First-principles data

Experiment gives Ti2N (P42/mnm) a volume of 12.37 Å³/atom (diffraction). DFT-LDA predicts that epsilon-Ti2N (P42/mnm) has a volume of 11.7 Å³ per atom.